Calculations on Al10Fe2Ce (Cmcm) with DFT-r2SCAN yield a d ln μ/d ln V of the magnetic moment μ of 6.52 and a hydrostatic bulk modulus of 96.1 GPa.
Calculations on IrSc3Y3Si2 (P-62m) with DFT-r2SCAN yield a d ln μ/d ln V of the magnetic moment μ of 0.68 and a hydrostatic bulk modulus of 85.4 GPa.
Calculations on CuLa2 (I4/mmm) with DFT-r2SCAN yield a d ln μ/d ln V of the magnetic moment μ of 0.55 and a hydrostatic bulk modulus of 38.5 GPa.
With DFT-r2SCAN, we obtain for Ta3NbFe8 (R3m) a d ln μ/d ln V of the magnetic moment μ of 1.26 and a hydrostatic bulk modulus of 193 GPa.
Calculations on TiCr2Co9 (R3m) with DFT-r2SCAN yield a d ln μ/d ln V of the magnetic moment μ of 1.84 and a hydrostatic bulk modulus of 169 GPa.
With DFT-r2SCAN, we obtain for AgTiZr (P4/nmm) a d ln μ/d ln V of the magnetic moment μ of 7.46 and a hydrostatic bulk modulus of 108 GPa.
With DFT-r2SCAN, we obtain for Bi2Ti3Zr2 (C2/m) a d ln μ/d ln V of the magnetic moment μ of 1.75 and a hydrostatic bulk modulus of 92.4 GPa.
Calculations on Sc4AuC2Bi (P-6m2) with DFT-r2SCAN yield a d ln μ/d ln V of the magnetic moment μ of 1.59 and a hydrostatic bulk modulus of 102 GPa.
Calculations on orthorhombic MnP with DFT-r2SCAN yield a d ln μ/d ln V of the magnetic moment μ of 2.06 and a hydrostatic bulk modulus of 106 GPa. In the lab, MnP (Pnma) shows a bulk modulus of 116 GPa (MnP-type orthorhombic, high-pressure diffraction).
With DFT-r2SCAN, we obtain for Mn2LaB2 (I4/mmm) a d ln μ/d ln V of the magnetic moment μ of 0.73 and a hydrostatic bulk modulus of 114 GPa.
With DFT-r2SCAN, we obtain for VNb2Si2 (P4/mbm) a d ln μ/d ln V of the magnetic moment μ of 3.74 and a hydrostatic bulk modulus of 193 GPa.
Calculations on AgTi5Sb3 (P6_3/mcm) with DFT-r2SCAN yield a d ln μ/d ln V of the magnetic moment μ of 6.49 and a hydrostatic bulk modulus of 114 GPa.